Calculated properties

[r2SCAN] CeZnGeO (space group P4/nmm): atomic volume = 17.4 Å3/atom
[r2SCAN] W3Si4 (space group I4/mmm): atomic volume = 13.7 Å3/atom
[r2SCAN] CaPb₂(BO₃)₂ (space group C2/m, no. 12): atomic volume = 13.2 Å3/atom
[r2SCAN+rVV10] Sr₂Ag₂Sn₃ (space group Cmcm, no. 63): atomic volume = 27.1 Å3/atom
[r2SCAN+rVV10] PSe (space group C2/m): atomic volume = 25.1 Å3/atom
[r2SCAN] La6GeTe3S2 (space group C2/m): atomic volume = 30.8 Å3/atom
[r2SCAN] Li₂GeSiS₄ (space group Pmn2₁, no. 31): atomic volume = 20.4 Å3/atom
[PBEsol] NbCo2B2 (space group Fmmm): atomic volume = 9.4 Å3/atom
[r2SCAN] Ca2ZnAs2 (space group Ibam): atomic volume = 23.7 Å3/atom
[PET-OMat-S (machine-learned potential)] perovskite CaSnO₃: atomic volume = 12.9 Å3/atom; vs measured: volume = 12.42 Å³/atom (diffraction)
[r2SCAN] Ba₂AlGe₂ (space group Ibam, no. 72): atomic volume = 32.2 Å3/atom
[PBEsol] LaAuGe (space group P6̄m2, no. 187): atomic volume = 23.3 Å3/atom; vs measured: LaAuGe (P63mc): volume = 23.45 Å³/atom (diffraction)
[r2SCAN] Zr3Ni4Ge4 (space group Immm): atomic volume = 15.0 Å3/atom
[r2SCAN] Sc₂MnZrO₆ (space group R3, no. 146): atomic volume = 12.0 Å3/atom
[MACE-MPA-0 (machine-learned potential)] PtPdNi₂Si₂ (space group P4mm, no. 99), [001] axis strained uniaxially by +0.8%: atomic volume = 12.9 Å3/atom
[PET-MAD-S 1.6 (machine-learned potential)] Ag₉Cu (space group Pmmm, no. 47): atomic volume = 16.9 Å3/atom
[r2SCAN+U] CaFeF₅ (space group P2₁/c, no. 14): atomic volume = 14.2 Å3/atom; vs measured: volume = 14.11 Å³/atom (diffraction)
[r2SCAN] Ir₆CuGa₅ (space group Cmmm, no. 65): atomic volume = 13.6 Å3/atom
[rev-vdW-DF2] Bi3SbSeTe5 (space group R3m): atomic volume = 33.2 Å3/atom
[r2SCAN] ScCu₂GaO₄ (space group P3̄m1, no. 164): atomic volume = 11.8 Å3/atom
[r2SCAN] Cu₂ZrIn₀.₅Al₀.₅ (space group Fm3̄m, no. 225), randomly mixed alloy: atomic volume = 15.6 Å3/atom
[HSE06+D3] As₂O₃ (space group R3m, no. 160): atomic volume = 18.5 Å3/atom; vs measured: As2O3 (P21/c): volume = 15.30 Å³/atom (diffraction)
[r2SCAN] Ta₈Pt (space group Fmmm, no. 69): atomic volume = 17.6 Å3/atom
[r2SCAN] BaSn₂S₅ (space group Pccn, no. 56): atomic volume = 26.0 Å3/atom; vs measured: volume = 25.21 Å³/atom (293 K, diffraction)
[HSEsol] LaTaAs (space group P4/nmm, no. 129): atomic volume = 22.2 Å3/atom
[r2SCAN+U] Sr₂MnScO₆ (space group Fm3̄m, no. 225): atomic volume = 12.2 Å3/atom
[r2SCAN] SnP₂S₆ (space group R3, no. 146): atomic volume = 24.0 Å3/atom
[MACE-MPA-0 (machine-learned potential)] Zr2Mo3Cr (space group R-3m): atomic volume = 17.5 Å3/atom
[HSE06+D3] GaSbS₃ (space group Cmc2₁, no. 36): atomic volume = 21.1 Å3/atom
[r2SCAN] TiReSi (space group P6̄2m, no. 189): atomic volume = 14.3 Å3/atom
[Stillinger-Weber (force field)] Cd2Zn3S2Te3 (space group R3m): atomic volume = 26.7 Å3/atom
[r2SCAN] CrCoIrPdPtZn₃ (space group P4/nmm, no. 129): atomic volume = 13.3 Å3/atom